Computed values

## orthorhombic Rh₅Pb₃ (Cmmm)
r²SCAN results
lowest optical phonon at the zone centre (negative if imaginary): 66.98 cm⁻¹

## tetragonal RbTl₂NbSe₄ (I4̄2m), under an applied pressure of 1 GPa
HSE06 results
lowest optical phonon at the zone centre (negative if imaginary): 26.89 cm⁻¹

## M-type lutetium orthotantalate (C2/c), (001) in-plane biaxial strain of -2.4%
r²SCAN results
lowest optical phonon at the zone centre (negative if imaginary): 115.1 cm⁻¹
mean electronic relative permittivity: 4.478
long-wavelength refractive index (mean over directions): 2.116
experiment: unstrained LuTaO4 (M'-type fergusonite, P2/a, P2/c): electronic permittivity 4.18 (ceramic, 300 K, infrared reflectivity fit)

## triclinic Cu₂TlAlSeS₃ (P1)
PET-OMAD-S+D3(BJ) (machine-learned potential) results
lowest optical phonon at the zone centre (negative if imaginary): 55.29 cm⁻¹

## trigonal Zn₂STe (P3m1), (112̄0) biaxial strain, ε∥ = +2.4%, ε⊥ = 0
HSE06 results
lowest optical phonon at the zone centre (negative if imaginary): 30.51 cm⁻¹

## LaCoIrGe2 (I-4m2)
GGA-PBEsol results
lowest optical phonon at the zone centre (negative if imaginary): 111.7 cm⁻¹

## monoclinic CsKCdO₂ (C2/m)
r²SCAN results
lowest optical phonon at the zone centre (negative if imaginary): 41.00 cm⁻¹

## tetragonal Ag₂UO₄ (I4/mmm)
r²SCAN results
lowest optical phonon at the zone centre (negative if imaginary): 40.70 cm⁻¹
mean electronic relative permittivity: 5.450
long-wavelength refractive index (mean over directions): 2.335

## tetragonal Pt₄Pd₃In (I4/mmm), using the Pt₄Pd₃Al cell parameters
GGA-PBEsol results
lowest optical phonon at the zone centre (negative if imaginary): 85.84 cm⁻¹

## MgPt2Zn3 (P6/mmm)
HSE06 results
lowest optical phonon at the zone centre (negative if imaginary): 39.97 cm⁻¹

## trigonal MgSnTeO₆ (P312)
MACE-MPA-0 (machine-learned potential) results
lowest optical phonon at the zone centre (negative if imaginary): 116.9 cm⁻¹

## orthorhombic W₃Rh₅ (Amm2), under an applied pressure of 3 GPa
PET-OMat-S (machine-learned potential) results
lowest optical phonon at the zone centre (negative if imaginary): 97.16 cm⁻¹

## rhombohedral cesium bromodichloride (CsBrCl₂) (R3̄m)
HSE06 results
lowest optical phonon at the zone centre (negative if imaginary): 47.40 cm⁻¹

## rhombohedral disilicon hexabromide (SiBr₃) (R3̄), under an applied pressure of 2 GPa
r2SCAN+D3(BJ) results
lowest optical phonon at the zone centre (negative if imaginary): 39.66 cm⁻¹

## orthorhombic ScHfB₄ (Immm)
GGA-PBEsol results
lowest optical phonon at the zone centre (negative if imaginary): 239.6 cm⁻¹
electron-phonon coupling constant λ: 0.224
electrons' mean free path at 300 K: 21.13 nm

## tetragonal Fe₃Pd₅ (P4/mmm)
EAM (force field) results
lowest optical phonon at the zone centre (negative if imaginary): 60.52 cm⁻¹

## rhombohedral InAl₄N₄As (R3m)
PET-OMat-S (machine-learned potential) results
lowest optical phonon at the zone centre (negative if imaginary): 70.89 cm⁻¹

## SnGe (C2/m)
LDA results
lowest optical phonon at the zone centre (negative if imaginary): 45.10 cm⁻¹

## monoclinic RhAlCl₆ (C2)
r2SCAN+D3(BJ) results
lowest optical phonon at the zone centre (negative if imaginary): 122.8 cm⁻¹

## cooperite (platinous sulfide), (001) in-plane biaxial strain of +1.5%
PET-OMAD-S (machine-learned potential) results
lowest optical phonon at the zone centre (negative if imaginary): 103.6 cm⁻¹

## monoclinic ZrPt₂S₂Se₄ (C2/m)
rVV10 results
lowest optical phonon at the zone centre (negative if imaginary): -65.34 cm⁻¹

## TaPt2Cu (I4/mmm)
GGA-PBEsol results
lowest optical phonon at the zone centre (negative if imaginary): 121.8 cm⁻¹
resistivity from phonons at 300 K (in the basal plane): 28.02 μΩ cm
resistivity from phonons at 300 K (along c): 21.27 μΩ cm
electron-phonon coupling constant λ: 0.197
electrons' mean free path at 300 K: 12.86 nm

## trigonal Ti₂AgAl₃ (P3m1)
PET-OMAD-S (machine-learned potential) results
lowest optical phonon at the zone centre (negative if imaginary): 53.69 cm⁻¹

## In4P3Sb (R3m)
PET-MAD-S 1.6 (machine-learned potential) results
lowest optical phonon at the zone centre (negative if imaginary): 35.07 cm⁻¹

## tetragonal lutetium orthoarsenate (LuAsO₄) (I4₁/a), using the LuVO₄ cell parameters
r²SCAN results
lowest optical phonon at the zone centre (negative if imaginary): 118.8 cm⁻¹
mean electronic relative permittivity: 3.787
long-wavelength refractive index (mean over directions): 1.946
birefringence (extraordinary less ordinary index): -0.049

## tetragonal YFe₂SiP (I4mm)
GGA-PBEsol results
lowest optical phonon at the zone centre (negative if imaginary): 180.6 cm⁻¹

## tetragonal Ga₅PAs₄ (I4̄m2), (001) in-plane biaxial strain of +1.6%
GGA-PBEsol results
lowest optical phonon at the zone centre (negative if imaginary): 61.20 cm⁻¹

## Ga5AlP4As2 (P3m1), -2% uniaxial strain along [11-20]
PET-OMat-S (machine-learned potential) results
lowest optical phonon at the zone centre (negative if imaginary): 38.82 cm⁻¹

## tetragonal Al₅P₂AsN₂ (I4̄m2)
LDA results
lowest optical phonon at the zone centre (negative if imaginary): 75.67 cm⁻¹
mean electronic relative permittivity: 8.108
long-wavelength refractive index (mean over directions): 2.848
birefringence (extraordinary less ordinary index): 0.100

## hexagonal CaAgBi (P6₃mc)
LDA results
lowest optical phonon at the zone centre (negative if imaginary): 59.12 cm⁻¹

## trigonal Rh₃Cd₂Sb (P3̄m1)
SevenNet-l3i5 (machine-learned potential) results
lowest optical phonon at the zone centre (negative if imaginary): 56.20 cm⁻¹

## rhombohedral In₅PAsSb₃ (R3m)
PET-OMat-S (machine-learned potential) results
lowest optical phonon at the zone centre (negative if imaginary): 24.72 cm⁻¹